Calculated properties

HSE gives Cu2CaGeS4 (#121) a volume of 20.8 Å³ per atom.
r²SCAN predicts that Ir3Co2V4 (#12) has a volume of 13.0 Å³ per atom.
r²SCAN predicts that spinel V2CuS4 has a volume of 17.1 Å³ per atom.
optPBE-vdW predicts that SnTiHf2Se8 (#12) has a volume of 26.1 Å³ per atom.
r²SCAN predicts that Au3Pd3Mg2 (#47) has a volume of 16.1 Å³ per atom.
r²SCAN predicts that SnCa2SrH2 (#63) has a volume of 23.5 Å³ per atom.
AM05 gives strontium pyrophosphate (#12) a volume of 14.7 Å³ per atom. In experiments on Sr2P2O7 (Pna21), the volume is 14.42 Å³/atom (diffraction).
MACE-MPA-0 (machine-learned potential) gives Sn4Ti5Hf (#83) (ε_biax = -0.75% in the (001) plane) a volume of 19.5 Å³ per atom.
GGA-PBEsol gives SnInAgTeSe3 (#1) a volume of 28.8 Å³ per atom.
vdW-DF2 predicts that PbSnBe2Sb4 (#82) has a volume of 31.8 Å³ per atom.
r²SCAN+rVV10 predicts that BiLiRb2Cl6 (#225) has a volume of 28.0 Å³ per atom.
rVV10 predicts that alpha-ruthenium(III) iodide (#148) has a volume of 32.6 Å³ per atom.
r²SCAN+rVV10 gives K3HoAc2Se6 (C2/m) a volume of 32.0 Å³ per atom.
r²SCAN gives Cu8Sn3WSe4S8 (Cm) a volume of 20.7 Å³ per atom.
DFT-LDA predicts that ZnCr2Se4 (Fd-3m) has a volume of 19.3 Å³ per atom.
HSE gives Ti2Sn3O10 (Cmm2) a volume of 11.3 Å³ per atom.